According to r2SCAN with HSE06 band edges, V_Si in triclinic Ca2TiSnSi2O10 (No. 2) (remark: further charges may be stable) has a zero phonon line (hole capture at charge -3) of 2.53 eV and a classical barrier to nonradiative capture (hole capture at charge -3) of 0.08 eV.
According to DFT (r2SCAN), Y-211 (BaY2CuO5) has a volume of 13.7 Å³ per atom. When it is measured, the volume is 13.65 Å³/atom (diffraction).
According to DFT (PBEsol), orthorhombic Ag2SiSTe2 (No. 36) has a lowest optical phonon at the zone centre (negative if imaginary) of 24.35 cm⁻¹, a mean lattice thermal conductivity at 300 K of 0.415 W/(m K) and a mean lattice thermal conductivity at 300 K with a single isotope of each element of 0.417 W/(m K).
At the r2SCAN and r2SCAN+rVV10 level, trigonal Mg2Al2Se3S2 (No. 164) shows an electronic permittivity of 5.07, an ionic permittivity of 3.99, a refractive index of 2.25, a birefringence of 0.072, a reflectance below the gap of 0.148 and an electronic polarisability of 27.2 Å³ per formula unit.
According to hybrid DFT (HSE06), BeCdSn2As4 (I-4) has a computed band gap of 0.84 eV.
At the r2SCAN+rVV10 shifted to the HSE06 gap level, orthorhombic Cs2Ag2HfTe4 (No. 21) shows a computed onset above band gap of 0.60 eV, an onset of direct absorption at 10 per μm of 3.00 eV, a direct absorption at 589 nm of 0.00 per μm and an efficiency of an ideal solar cell 0.5 μm thick by direct absorption of 7.2 %.
At the DFT (r2SCAN) level, orthorhombic Y6MgFe2 (No. 71) shows an electrons per atom (filled shells, Y 4d) of 2.2, a band centre from the Fermi level (filled shells, Y 4d) of -1.19 eV, an electrons per atom (filled shells, Fe 3d) of 6.8 and a band centre from the Fermi level (filled shells, Fe 3d) of -2.30 eV.
At the r2SCAN+rVV10 level, rhombohedral MnPt3O8 (No. 166) (at 600 K) shows a lattice thermal conductivity within one 100 nm grain (a) of 29 W/(m K), a lattice thermal conductivity within one 100 nm grain (b) of 29 W/(m K) and a lattice thermal conductivity within one 100 nm grain (c) of 1.5 W/(m K).
At the a dielectric-dependent hybrid + spin-orbit coupling level, the PbSnO3/KNbxSb1−xO3 (x = 0.75) heterojunction, coherently strained to (001)-oriented KNb0.75Sb0.25O3 shows a hole barrier from the first layer into the second of 0.649 eV, a computed first layer's gap of 3.184 eV and a computed second layer's gap of 3.199 eV.
At the DFT (r2SCAN) level, tetragonal Li4Pt (No. 87) shows an absorption of a small sphere in water (400 to 700 nm) of 34 μm²/μm³ and an absorption of a small sphere in water (700 to 1350 nm) of 3.7 μm²/μm³.
According to r2SCAN+SOC, orthorhombic Ca5Au2Sn (No. 69) has a density of states within about 0.4 eV of the Fermi level of 0.606 states/eV per atom.
At the r2SCAN with HSE06 band edges level, As on Sb's site in Ti2Pd2AlSb (I-42d) (in the growth that favours it most) shows a formation energy with Fermi level in mid gap of 1.40 eV.
According to hybrid DFT (HSE06), Te in place of As at the interface of AlAs on GaAs(001) (1.56×10¹⁴ per cm²) has a segregation energy (from the interior of GaAs) of 0.02 eV, a segregation energy (from the interior of AlAs) of 0.03 eV and a partition energy (inside AlAs less inside GaAs) of -0.01 eV.
According to DFT (r2SCAN), cubic VCoAs (No. 216) has a states at the Fermi level of 0.80 per eV per atom.
According to r2SCAN with HSE06 band edges, V_O in monoclinic Ba2LaNbO6 (No. 12) (site 4i at 0.27 0 0.2) (remark: further charges may be stable) has a unpaired electrons (charge +2) of 0.00, a unpaired electrons (charge +1) of 1 and a unpaired electrons (charge 0) of 0.00.
At the PET-OMat-S (machine-learned potential) level, hexagonal MnAuGa (No. 194) shows a shear modulus (Hill average) of 29.61 GPa, a Young's modulus (Hill average) of 80.58 GPa, an elastic constant C11 of 167.6 GPa, an elastic constant C12 of 109.6 GPa, an elastic constant C13 of 53.16 GPa and an elastic constant C33 of 128.6 GPa.